Computed values

1. Sr2Ca [I4/mmm]: DFT (r2SCAN) cohesive energy of the solid 1.87 eV per atom, mass density 2.29 g/cm^3
2. CeTiF7 [P21]: r2SCAN+U shifted to the HSE06 gap refractive index along the b axis at 589 nm 1.58, refractive index at 589 nm in a direction 27° from the a axis 1.60, refractive index at 589 nm at 15° to the c axis 1.63
3. V3W3Si2 [R32]: DFT (r2SCAN) cell volume per atom 13.7 Å³ per atom
4. Ba2MgMo4O10(SeO3)4 [P1]: r2SCAN+U distance to the convex hull 77 meV atom⁻¹, mass density 4.48 g/cm^3
5. Ac2HfN2S2 [I4/mmm]: DFT (r2SCAN) photon energy at which the absorption coefficient reaches 10 μm⁻¹ 3.060 eV, reflectance (589 nm) 23.05 %, refractive index n (λ = 589 nm) 2.833, imaginary refractive index (589 nm) 0.188, refractive index n (λ = 193 nm) 2.625, imaginary refractive index (193 nm) 1.683
6. Ag3SbS4 [Pmn21]: DFT (r2SCAN) Vzz at the Sb nucleus -0.63 ×10²¹ V/m², EFG asymmetry parameter η at the Sb site 0.92, magnitude of CQ(Sb) 8.23 MHz, highest Sb NQR frequency 2.21 MHz
7. Na2PdSe2 [Cmc21]: HSE06+D3 net spin moment 0.00 Bohr magnetons per atom
8. benitoite-type BaSi4O9, point defect V_{Ba}, in the growth that favours it most: r2SCAN with HSE06 band edges (remark: further charges may be stable) energy of formation for net charge +2 with the electron chemical potential at the VBM 6.22 eV, energy of formation for net charge -1 with the electron chemical potential at the VBM 5.67 eV, energy of formation for net charge -2 with the electron chemical potential at the VBM 7.59 eV
9. CrNpO4(OH)2 [P-1]: DFT (r2SCAN) distance to the convex hull 98 meV atom⁻¹, cohesive energy of the solid 5.02 eV per atom, mass density 6.14 g/cm^3, E_form (SOC) -2.093 eV per atom
10. PtGa8O8 [Fm-3m]: r2SCAN shifted to the HSE06 gap static index of refraction (electronic only) 2.31, high-frequency dielectric constant ε∞ 5.34, refractive index n (λ = 589 nm) 2.43, Abbe number Vd 13, direct absorption edge (α = 1 μm⁻¹) 2.91 eV, calculated absorption onset relative to the band gap 0.02 eV
11. Sr3Ga4O9 [P-1]: DFT (r2SCAN) compression modulus 82 GPa
12. Ti4C3 [R-3m]: DFT (r2SCAN) DOS near EF (about ±0.2 eV) 0.427 states/eV per atom, G_VRH 85.92 GPa, VRH Young's modulus 223.0 GPa, elastic stiffness coefficient c11 432.5 GPa, elastic stiffness coefficient c12 93.04 GPa, elastic stiffness coefficient c13 66.09 GPa
13. In6GaP4As3 [R3m]: DFT (r2SCAN) hole effective mass (harmonic mean over directions) 0.111 mₑ
14. Fe3PdNi6 [P21/m]: DFT-PBEsol net spin moment 1.23 Bohr magnetons per atom
15. Tb2CoGa8 [P4/mmm]: DFT-PBEsol shear modulus of elasticity 55 GPa, E 137 GPa
16. MgCd2WO6 [R3], +4.5% shear strain between [0001] and [11-20]: DFT-PBEsol frequency of the lowest Γ-point optical mode (negative values denote imaginary frequencies) 41.48 1/cm, average ε∞ 5.523, n∞ (orientational average) 2.350
17. CaAc2O4 [I4/mmm]: N12 frequency of the lowest Γ-point optical mode (negative values denote imaginary frequencies) -117.3 1/cm
18. C10H14N8O4S2 [P21/c], point defect F_{O}, site 4e at 0.41 0.54 0.65, in equilibrium with the phases into which the crystal would decompose: r2SCAN+rVV10 with HSE06 band edges formation energy with the Fermi level at midgap 2.18 eV
19. Y4SiSe3 [Pm-3m]: DFT (r2SCAN) ε2^inter(3 eV) 6.5, ε2^inter(5 eV) 6.9
20. Cd3BeSe4 [P-43m]: r2SCAN+rVV10 and r2SCAN (remark: signs depend on the cell's orientation) e14 component of the piezoelectric stress tensor 0.16 C m⁻²
21. Tl2UO2(PO4)2 [P-1]: DFT (r2SCAN) distance to the convex hull 0.0 meV atom⁻¹, cohesive energy of the solid 5.25 eV per atom, mass density 6.52 g/cm^3, E_form (SOC) -2.248 eV per atom
22. Sc2Ni2Si [Immm]: HSE12s compression modulus 132 GPa
23. Hf12O23 [C2]: DFT (r2SCAN) net spin moment 0.00 Bohr magnetons per atom
24. PuP4O12 [P-1]: DFT (r2SCAN) effective density of states in the valence band at room temperature 3.4e+20 per cm³, spacing between the uppermost valence band and the next one of like spin 0.01 eV, splitting between the highest spin-up and highest spin-down valence states 0.31 eV
25. SiO2 (silicon(IV) oxide) [Ibam], at 6 GPa: rVV10 (remark: doubtful: it relaxed to a cell whose proportions differ from the given one's by over 8%) cell volume per atom 11.0 Å³ per atom [expt.: SiO2 (P3121) at ambient pressure: volume = 12.62 Å³/atom (diffraction)]
26. C40 TaGe2 [P6422]: DFT (r2SCAN) tantalum 5d density of states at the Fermi energy per eV per tantalum atom 0.75, germanium 4s density of states at the Fermi energy per eV per germanium atom 0.037, germanium 4p density of states at the Fermi energy per eV per germanium atom 0.15
27. Au2Zn2Ga [Pmmn]: DFT (r2SCAN) Vzz at the Ga nucleus 1.88 ×10²¹ V/m², EFG asymmetry parameter η at the Ga site 0.89, magnitude of CQ(Ga) 7.79 MHz, highest Ga NQR frequency 4.38 MHz
28. K2CrH5 [P4/mmm]: DFT (r2SCAN) average K Bader charge 0.82 e, average Cr Bader charge 1.27 e, average H Bader charge -0.58 e
29. SrPr2Al2O7 [I4/mmm]: DFT (r2SCAN) electron effective mass in the ab plane 0.54 mₑ, effective mass of electrons along the crystallographic c axis 0.82 mₑ
30. Nb4CoAs [P4/mcc]: DFT (r2SCAN) niobium 4d density of states at the Fermi energy per eV per niobium atom 0.59, cobalt 3d density of states at the Fermi energy per eV per cobalt atom 0.46, arsenic 4s density of states at the Fermi energy per eV per arsenic atom 0.018, arsenic 4p density of states at the Fermi energy per eV per arsenic atom 0.044
31. C9H14Br5Cu2N [P-1]: r2SCAN+rVV10 shifted to the HSE06 gap refractive index at 589 nm in a direction 31° from the a axis 1.05, index of refraction at 589 nm along a principal axis tilted 40° from b 1.73, refractive index at 589 nm at 27° to the c axis 2.23
32. Ag2RuF6 [C2/m]: DFT (r2SCAN) TD-DFT optical penetration depth δp at λ = 30.4 nm 13.3 nm, TD-DFT optical penetration depth δp at λ = 58.4 nm 11.7 nm, reflectivity at 30.4 nm (TDDFT) 1 %, reflectivity at 58.4 nm (TDDFT) 3.66 %